Q: What does PET-OMat-S (machine-learned potential) give for Y3Ag2Ga [#123]?
A: The elastic stiffness coefficient c44 is 37.69 GPa, the Voigt-Reuss-Hill Poisson ratio ν_VRH is 0.303, the speed of sound (longitudinal, polycrystalline) is 3.996 km s⁻¹, the transverse acoustic velocity vT in polycrystalline form is 2.124 km s⁻¹ and the θD from elastic constants is 245.8 K.

Q: What does PET-OMat-S (machine-learned potential) give for CoPdSn2 [#164]?
A: The elastic stiffness coefficient c44 is 72.91 GPa, the Voigt-Reuss-Hill Poisson ratio ν_VRH is 0.329, the speed of sound (longitudinal, polycrystalline) is 4.320 km s⁻¹, the transverse acoustic velocity vT in polycrystalline form is 2.183 km s⁻¹ and the θD from elastic constants is 273.6 K.

Q: What does PET-MAD-S 1.6 (machine-learned potential) give for ZnInPS [#160]?
A: The elastic stiffness coefficient c44 is 27.33 GPa, the Voigt-Reuss-Hill Poisson ratio ν_VRH is 0.300, the speed of sound (longitudinal, polycrystalline) is 4.913 km s⁻¹, the transverse acoustic velocity vT in polycrystalline form is 2.627 km s⁻¹ and the θD from elastic constants is 307.6 K.

Task: estimate the SevenNet-l3i5 (machine-learned potential) result for CaPd3Si2 [P6/mmm].
Answer: elastic stiffness coefficient c44 47.97 GPa, Voigt-Reuss-Hill Poisson ratio ν_VRH 0.332, speed of sound (longitudinal, polycrystalline) 5.278 km s⁻¹, transverse acoustic velocity vT in polycrystalline form 2.647 km s⁻¹ and θD from elastic constants 341.7 K

Q: What does PET-OMat-S (machine-learned potential) give for HfZr2In [#123]?
A: The elastic stiffness coefficient c44 is 66.94 GPa, the Voigt-Reuss-Hill Poisson ratio ν_VRH is 0.270, the speed of sound (longitudinal, polycrystalline) is 4.236 km s⁻¹, the transverse acoustic velocity vT in polycrystalline form is 2.377 km s⁻¹ and the θD from elastic constants is 280.2 K.

Task: estimate the PET-OMat-S (machine-learned potential) result for Cr5Re2 [#139].
Answer: elastic stiffness coefficient c44 108.7 GPa, Voigt-Reuss-Hill Poisson ratio ν_VRH 0.309, speed of sound (longitudinal, polycrystalline) 5.805 km s⁻¹, transverse acoustic velocity vT in polycrystalline form 3.049 km s⁻¹ and θD from elastic constants 436.5 K

Task: estimate the PET-OMat-S+D3(BJ) (machine-learned potential) result for ordered AlSe0.5S0.5 [#160].
Answer: elastic stiffness coefficient c44 9.11 GPa and Voigt-Reuss-Hill Poisson ratio ν_VRH 0.247

Task: estimate the rev-vdW-DF2 result for body-centered cubic sodium (remark: from a calculation that gave no moduli).
Answer: elastic stiffness coefficient c44 5.9 GPa and elastic stiffness coefficient c66 5.9 GPa
Experimentally, Na (Im-3m) has a C44 of 4.19 GPa (single crystal, 299 K, adiabatic).

Q: What does SevenNet-0 (machine-learned potential) give for AgFe2IO6 [R3]?
A: The elastic stiffness coefficient c44 is 12.96 GPa, the Voigt-Reuss-Hill Poisson ratio ν_VRH is 0.351, the speed of sound (longitudinal, polycrystalline) is 4.262 km s⁻¹, the transverse acoustic velocity vT in polycrystalline form is 2.040 km s⁻¹ and the θD from elastic constants is 293.2 K.

Q: What does MACE-MPA-0 (machine-learned potential) give for Mg6In2N [#123]?
A: The elastic stiffness coefficient c44 is 33.20 GPa, the Voigt-Reuss-Hill Poisson ratio ν_VRH is 0.278, the speed of sound (longitudinal, polycrystalline) is 4.768 km s⁻¹, the transverse acoustic velocity vT in polycrystalline form is 2.644 km s⁻¹ and the θD from elastic constants is 327.3 K.

Q: What does PBEsol give for LaRhP [P63/mmc]?
A: The elastic stiffness coefficient c44 is 36.84 GPa, the direction-averaged ωp is 4.501 eV, the Drude plasma frequency for light polarized in the basal plane is 5.224 eV, the bare c-axis plasma frequency ωp,c is 2.489 eV, the orientation-averaged ρλ product is 11.57 10⁻¹⁶ Ω m² and the ρλ figure of merit for basal-plane transport is 9.360 10⁻¹⁶ Ω m².

Task: estimate the PET-OMAD-S (machine-learned potential) result for B2NP [#122].
Answer: elastic stiffness coefficient c44 233.1 GPa, Voigt-Reuss-Hill Poisson ratio ν_VRH 0.160, Vickers hardness predicted by an empirical model 30.89 GPa, speed of sound (longitudinal, polycrystalline) 12.49 km s⁻¹, transverse acoustic velocity vT in polycrystalline form 7.942 km s⁻¹ and θD from elastic constants 1273 K

Task: estimate the PET-MAD-S 1.6 (machine-learned potential) result for Pb4CdSnSe6 [#164].
Answer: elastic stiffness coefficient c44 29.85 GPa, Voigt-Reuss-Hill Poisson ratio ν_VRH 0.318, speed of sound (longitudinal, polycrystalline) 3.216 km s⁻¹, transverse acoustic velocity vT in polycrystalline form 1.662 km s⁻¹ and θD from elastic constants 182.3 K

Task: estimate the PET-OMat-S (machine-learned potential) result for ordered In0.8Al0.2P [#82].
Answer: elastic stiffness coefficient c44 45.75 GPa, Voigt-Reuss-Hill Poisson ratio ν_VRH 0.269, Vickers hardness predicted by an empirical model 5.209 GPa, speed of sound (longitudinal, polycrystalline) 5.080 km s⁻¹, transverse acoustic velocity vT in polycrystalline form 2.854 km s⁻¹ and θD from elastic constants 322.8 K

Task: estimate the SevenNet-0 (machine-learned potential) result for CaYSeS [P4mm].
Answer: elastic stiffness coefficient c44 21.53 GPa, Voigt-Reuss-Hill Poisson ratio ν_VRH 0.296, speed of sound (longitudinal, polycrystalline) 5.040 km s⁻¹, transverse acoustic velocity vT in polycrystalline form 2.712 km s⁻¹ and θD from elastic constants 314.5 K

Task: estimate the PET-OMat-S (machine-learned potential) result for CsCuTe [P-6m2].
Answer: elastic stiffness coefficient c44 10.85 GPa, Voigt-Reuss-Hill Poisson ratio ν_VRH 0.238, speed of sound (longitudinal, polycrystalline) 2.967 km s⁻¹, transverse acoustic velocity vT in polycrystalline form 1.740 km s⁻¹ and θD from elastic constants 176.7 K

Q: What does MACE-MPA-0 (machine-learned potential) give for Sc2Co3Ga [#166]?
A: The elastic stiffness coefficient c44 is 35.66 GPa, the Voigt-Reuss-Hill Poisson ratio ν_VRH is 0.337, the speed of sound (longitudinal, polycrystalline) is 5.310 km s⁻¹, the transverse acoustic velocity vT in polycrystalline form is 2.631 km s⁻¹ and the θD from elastic constants is 362.9 K.

Task: estimate the MACE-MPA-0 (machine-learned potential) result for CaMgSe2 [#123].
Answer: elastic stiffness coefficient c44 31.35 GPa, Voigt-Reuss-Hill Poisson ratio ν_VRH 0.238, speed of sound (longitudinal, polycrystalline) 5.069 km s⁻¹, transverse acoustic velocity vT in polycrystalline form 2.973 km s⁻¹ and θD from elastic constants 340.1 K

Q: What does PET-OMat-S (machine-learned potential) give for PdAu2In [P4/mmm]?
A: The elastic stiffness coefficient c44 is 33.81 GPa, the Voigt-Reuss-Hill Poisson ratio ν_VRH is 0.402, the speed of sound (longitudinal, polycrystalline) is 3.329 km s⁻¹, the transverse acoustic velocity vT in polycrystalline form is 1.349 km s⁻¹ and the θD from elastic constants is 173.6 K.

Q: What does MACE-MPA-0 (machine-learned potential) give for Mg3Pt2In2 [#166]?
A: The elastic stiffness coefficient c44 is 16.09 GPa, the Voigt-Reuss-Hill Poisson ratio ν_VRH is 0.418, the speed of sound (longitudinal, polycrystalline) is 3.314 km s⁻¹, the transverse acoustic velocity vT in polycrystalline form is 1.243 km s⁻¹ and the θD from elastic constants is 155.7 K.

Task: estimate the MACE-MPA-0 (machine-learned potential) result for MgCdSe2 [I-42d].
Answer: elastic stiffness coefficient c44 22.52 GPa, Voigt-Reuss-Hill Poisson ratio ν_VRH 0.338, speed of sound (longitudinal, polycrystalline) 3.824 km s⁻¹, transverse acoustic velocity vT in polycrystalline form 1.893 km s⁻¹ and θD from elastic constants 206.9 K

Q: What does r2SCAN give for B8 magnesium telluride?
A: The elastic stiffness coefficient c44 is 19.66 GPa, the Voigt-Reuss-Hill Poisson ratio ν_VRH is 0.293, the speed of sound (longitudinal, polycrystalline) is 4.146 km s⁻¹, the transverse acoustic velocity vT in polycrystalline form is 2.244 km s⁻¹ and the θD from elastic constants is 250.6 K.

Q: What does PET-OMat-S (machine-learned potential) give for Hg2SiS4 [I-42m]?
A: The elastic stiffness coefficient c44 is 20.40 GPa, the Voigt-Reuss-Hill Poisson ratio ν_VRH is 0.322, the speed of sound (longitudinal, polycrystalline) is 3.048 km s⁻¹, the transverse acoustic velocity vT in polycrystalline form is 1.564 km s⁻¹ and the θD from elastic constants is 176.5 K.

Q: What does PET-OMAD-S (machine-learned potential) give for chalcopyrite silver gallium telluride?
A: The elastic stiffness coefficient c44 is 23.33 GPa, the highest zone-center phonon frequency of the computed cell is 198.7 cm⁻¹, the Voigt-Reuss-Hill Poisson ratio ν_VRH is 0.332, the speed of sound (longitudinal, polycrystalline) is 3.397 km s⁻¹, the transverse acoustic velocity vT in polycrystalline form is 1.702 km s⁻¹ and the θD from elastic constants is 182.9 K.
Experimentally, AgGaTe2 (I-42d) has a longitudinal speed of sound of 2.99 km/s and a Debye temperature of 212 K (chalcopyrite).

Q: What does HISS give for BaGa2Te4 [#125]?
A: The elastic stiffness coefficient c44 is 13.51 GPa, the highest zone-center phonon frequency of the computed cell is 246.8 cm⁻¹, the Voigt-Reuss-Hill Poisson ratio ν_VRH is 0.253, the speed of sound (longitudinal, polycrystalline) is 2.833 km s⁻¹, the transverse acoustic velocity vT in polycrystalline form is 1.629 km s⁻¹ and the θD from elastic constants is 164.1 K.

Task: estimate the MACE-MPA-0 (machine-learned potential) result for FeNi6 [#166].
Answer: elastic stiffness coefficient c44 76.89 GPa, Voigt-Reuss-Hill Poisson ratio ν_VRH 0.306, speed of sound (longitudinal, polycrystalline) 6.043 km s⁻¹, transverse acoustic velocity vT in polycrystalline form 3.193 km s⁻¹ and θD from elastic constants 476.6 K

Task: estimate the SevenNet-0 (machine-learned potential) result for CaScTiPt2 [#119].
Answer: elastic stiffness coefficient c44 3.39 GPa, Voigt-Reuss-Hill Poisson ratio ν_VRH 0.443, speed of sound (longitudinal, polycrystalline) 3.611 km s⁻¹, transverse acoustic velocity vT in polycrystalline form 1.157 km s⁻¹ and θD from elastic constants 140.7 K

Q: What does PET-OMat-S (machine-learned potential) give for Mo3Co2Ni [#187] (remark: doubtful: the cell is unstable against strain in DFT)?
A: The elastic stiffness coefficient c44 is 84.71 GPa and the Voigt-Reuss-Hill Poisson ratio ν_VRH is 0.426.

Task: estimate the PET-OMAD-S (machine-learned potential) result for MgSiSb2 [#122].
Answer: elastic stiffness coefficient c44 24.57 GPa, Voigt-Reuss-Hill Poisson ratio ν_VRH 0.331, speed of sound (longitudinal, polycrystalline) 4.072 km s⁻¹, transverse acoustic velocity vT in polycrystalline form 2.047 km s⁻¹ and θD from elastic constants 220.4 K

Task: estimate the PET-MAD-S 1.6 (machine-learned potential) result for BaCdAsH [#129].
Answer: elastic stiffness coefficient c44 27.10 GPa, Voigt-Reuss-Hill Poisson ratio ν_VRH 0.226, speed of sound (longitudinal, polycrystalline) 3.480 km s⁻¹, transverse acoustic velocity vT in polycrystalline form 2.070 km s⁻¹ and θD from elastic constants 238.8 K

Task: estimate the PET-OMAD-S (machine-learned potential) result for W2MoSi5C8 [#160].
Answer: elastic stiffness coefficient c44 60.29 GPa and Voigt-Reuss-Hill Poisson ratio ν_VRH 0.318

Q: What does PBEsol give for ordered InP0.5As0.5 [#115]?
A: The elastic stiffness coefficient c44 is 38.14 GPa, the Voigt-Reuss-Hill Poisson ratio ν_VRH is 0.295, the Vickers hardness predicted by an empirical model is 4.320 GPa, the speed of sound (longitudinal, polycrystalline) is 4.352 km s⁻¹, the transverse acoustic velocity vT in polycrystalline form is 2.345 km s⁻¹ and the θD from elastic constants is 260.5 K.